Experimentally, O2 Te1 (P43212) at ambient pressure has a highest zone-centre phonon of 786 cm⁻¹ (single crystal, 85 K, Raman scattering). We ran PBEsol on O2 Te1 [#43] (external pressure of 5 GPa) (remark: doubtful: it relaxed to a cell whose proportions differ from the given one's by over 8%; without LO-TO splitting) and found that its maximum zone-center phonon frequency (no LO-TO splitting) is 697 cm⁻¹. We ran r2SCAN on F4 Gd1 Rb1 [#123] and found that its mean atomic volume is 16.8 Å³/atom. We ran PBEsol+DMFT on Ba1 F6 Mn2 [#162] and found that its calculated E<sub>gap</sub> is 6.58 eV. We ran HSE06+SOC on AuInSnS3 [Cmcm] and found that its undoped thermopower S at 600 K with relaxation time inversely proportional to the DOS is 466 μV/K and its undoped thermopower S at 900 K with relaxation time inversely proportional to the DOS is 332 μV/K. We ran r2SCAN on Nb1 Pt2 V1 [#65] (remark: The state that began with all its spins parallel has lost its moments, and lies 70 meV per spin above this order in r2SCAN, which is far less than parallel spins do in the model. So its spins don't follow the model, and none of these values can be relied on) and found that its Néel transition temperature is 321 K, its T<sub>ord</sub> (mean field) is 718 K, its paramagnetic Curie temperature θ<sub>p</sub> is -597 K, its magnon band width is 313 meV and its speed of the fastest magnons is 110 km s⁻¹. We ran r²SCAN shifted to the HSE06 gap on Li2 Se4 Si1 Zn1 [#7] and found that its direct-transition absorption onset at α = 1 × 10⁴ cm⁻¹ is 3.89 eV, its calculated E<sub>onset</sub> − E<sub>g</sub> is 0.13 eV, its direct-transition absorption onset at α = 10 × 10⁴ cm⁻¹ is 4.20 eV, its coefficient of direct absorption for 589 nm light is 0.00 per μm and its ideal solar cell efficiency η (thickness L = 0.5 μm, direct absorption) is 0.1 %. When NaCl-type LuTe is calculated with r²SCAN, from the optical spectrum, the intraband plasma frequency is 6.14 eV. When the (10-10) surface of Mg2 Tl1 [#189] (film thickness 21.1 Å) is calculated with PBEsol, the DOS near E<sub>F</sub> (about ±0.2 eV) is 0.381 states/eV per atom. When La6 O12 Sb1 [#148] is calculated with r2SCAN, the T<sub>C</sub> is 71 K, the T<sub>ord</sub> (mean field) is 101 K, the paramagnetic Curie temperature θ<sub>p</sub> is 101 K and the magnon band width is 627 meV. When PbSe2 [Pa-3] is calculated with HSE06, the lowest optical phonon frequency at Γ (imaginary shown as negative) is 17.41 cm⁻¹. When Bi2Te3-type In<sub>2</sub>Te<sub>3</sub> is calculated with HSE06+SOC, the undoped a-axis Seebeck coefficient at 300 K is -2 μV/K, the undoped a-axis Seebeck coefficient at 900 K is -18 μV/K, the undoped c-axis Seebeck coefficient at 600 K is 28 μV/K and the undoped c-axis Seebeck coefficient at 900 K is 35 μV/K. When Cu1 Ru2 Sc4 Sn1 [#166] is calculated with r2SCAN, the bulk modulus is 120 GPa.